| formula | symmetry | system | theory | remark | result | measured |
|---|---|---|---|---|---|---|
| Y5Pd4Si6 | Immm | - | r2SCAN | - | elastic constant (C44) 70.8 GPa; elastic constant (C55) 71.0 GPa; elastic constant (C66) 79.1 GPa | - |
| BaLaAg10 | Pmmm, No. 47 | - | r2SCAN | - | reflectance (450 nm) 57 %; reflectance (550 nm) 68 %; reflectance (633 nm) 71 %; reflectance (650 nm) 71 % | - |
| LiBeN | P21/c, No. 14 | - | r2SCAN | - | rms displacement at 298 K (N, a) 0.079 Å; rms displacement at 298 K (N, b) 0.070 Å; rms displacement at 298 K (N, c) 0.061 Å | - |
| Pb3ZrF10 | Cmcm, No. 63 | - | r2SCAN | has imaginary modes | most imaginary phonon frequency -48 cm-1; highest phonon frequency 555 cm-1; highest longitudinal phonon frequency at gamma 555 cm-1 | - |
| ScCoIn5 | P4/mmm | - | r2SCAN | - | interband ε2 (3 eV) 18; interband ε2 (5 eV) 9.0 | - |
| LaAg2F6(010) slab | C2/m, No. 12 | terminated by LaAg2F6 over LaAg2F6 | r2SCAN | - | surface energy 0.36 J/m² | - |
| Mo2W5 | R-3m | - | r2SCAN | - | density 16.65 g/cm³; mean distance to the nearest neighbour 2.738 Å; lattice constant a 4.475 Å; lattice constant c 19.17 Å; mean distance from the Mo site to its 14 nearest neighbours 2.921 Å | - |
| Si(100) on a Si3Ge(110) [diamond structure (100)] substrate, coincidence cell 2 | - | - | r2SCAN+rVV10 | - | work of separation 3.21 J/m²; shortest distance across 2.36 Å; interface dipole -0.30 eV | - |
| La3Zn2Ga3 | Cmcm | - | r2SCAN | - | nearest neighbours (Ga–Ga) 2.62 Å; nearest neighbours (Zn–Ga) 2.66 Å; nearest neighbours (La–Zn) 3.14 Å; nearest neighbours (La–Ga) 3.17 Å | - |
| Ta2NiRuSn2 | I-42d, No. 122 | - | r2SCAN+SOC | The undoped crystal's own electrons and holes change the coefficient by 10 μV/K or more up to 10¹⁹ per cm³ at 600 K and up to 10²⁰ at 900 K, and the second set's often at heavier doping and lower temperature too. Those values, of which some even have their sign reversed, hang on the gap, and on giving electrons and holes the same relaxation time. HSE06 gives these bands a gap of 0.64 eV | undoped conductivity over relaxation time (a, 300 K) 0.00051 ×10¹⁸ per Ω m s; undoped conductivity over relaxation time (a, 600 K) 0.085 ×10¹⁸ per Ω m s; undoped conductivity over relaxation time (a, 900 K) 0.67 ×10¹⁸ per Ω m s; undoped conductivity over relaxation time (c, 300 K) 0.00034 ×10¹⁸ per Ω m s; undoped conductivity over relaxation time (c, 600 K) 0.053 ×10¹⁸ per Ω m s; undoped conductivity over relaxation time (c, 900 K) 0.37 ×10¹⁸ per Ω m s | - |
| LiCa7Ge3H3 | Pnma, No. 62 | v_H, site 4c at 0.25 0.25 0.04, in the growth that favours it most | r2SCAN with HSE06 band edges | - | formation energy with Fermi level at valence band top (charge +1) -0.23 eV; formation energy with Fermi level at valence band top (charge 0) 0.23 eV; formation energy with Fermi level at valence band top (charge -1) 1.41 eV | - |
| Ca2CO4 | Pnma, No. 62 | on the lattice of Ca2SiO4 | r2SCAN+D3(BJ) | - | lowest optical phonon at the zone centre (negative if imaginary) 68.29 cm⁻¹; mean electronic relative permittivity 2.927; long-wavelength refractive index (mean over directions) 1.711 | - |
| C14H18N3OP | Cmc21, No. 36 | - | r2SCAN+rVV10 | - | energy above hull 137 meV/atom; cohesive energy 4.79 eV/atom; density 1.39 g/cm³ | - |
| ZrTi2Zn3 | P4/mmm | - | r2SCAN | metallic, and in good metals electrons carry most of the heat | bulk over shear modulus 2.10; longitudinal sound speed 5.34 km/s; transverse sound speed 2.88 km/s; mean sound speed 3.21 km/s; Debye temperature 378 K; minimum lattice thermal conductivity 0.96 W/(m K) | - |
| LaPdAl3 | I-4m2, No. 119 | - | r2SCAN | - | volume 20.4 Å³ per atom | - |
| PdRuO4 | P21/c, No. 14 | - | r2SCAN | - | net moment 0.00 μB per atom | - |
| AlN | P42/mnm, No. 136 | at 3 GPa | DD-RSH-CAM | - | computed smallest direct gap 6.160 eV | AlN (F-43m): smallest direct gap 5.93 eV (film, spectroscopic ellipsometry) |
| Sn2WO4 | P21/c, No. 14 | - | r2SCAN+rVV10 | the magnetic order is undecided | largest atomic moment 0.74 μB; magnetisation 0.00 T; size of the spin polarisation at Fermi level 0.00 %; lead of parallel spins over the best other order -3 meV per magnetic atom | - |
| Sc2Pt5Si3 | Cmc21, No. 36 | - | r2SCAN | - | volume 15.8 Å³ per atom | - |
| LaSb(100) on a BAs(110) substrate | - | - | r2SCAN+rVV10 | - | shortest distance across 2.45 Å; interface dipole -1.10 eV | - |
| Ta2Cd | I4/mmm, No. 139 | - | r2SCAN | - | density of states within about 0.2 eV of the Fermi level 1.016 states/eV per atom; mean Fermi velocity 3.450 10⁵ m/s | - |
| Rb4Cd2PbSn | Amm2 | - | r2SCAN shifted to the HSE06 gap+SOC | - | refractive index at long wavelengths 3.36; electronic permittivity 11.3; refractive index at 589 nm 3.72; birefringence at long wavelengths 0.700; birefringence at 589 nm 1.914; onset of direct absorption at 1 per μm 0.74 eV | - |
| C16H4I4N4 | P-1 | - | PET-OMAD-S+D3(BJ) (machine-learned potential) | - | bulk modulus 21 GPa | - |
| SrO2 | Pnma, No. 62 | - | r2SCAN | - | electron density of states mass 1.7 m_e; effective density of conduction states at 300 K 5.5e+19 per cm³; distance to the next conduction band 0.00 eV; hole mass 1.6 m_e; hole density of states mass 3.4 m_e; effective density of valence states at 300 K 1.5e+20 per cm³ | - |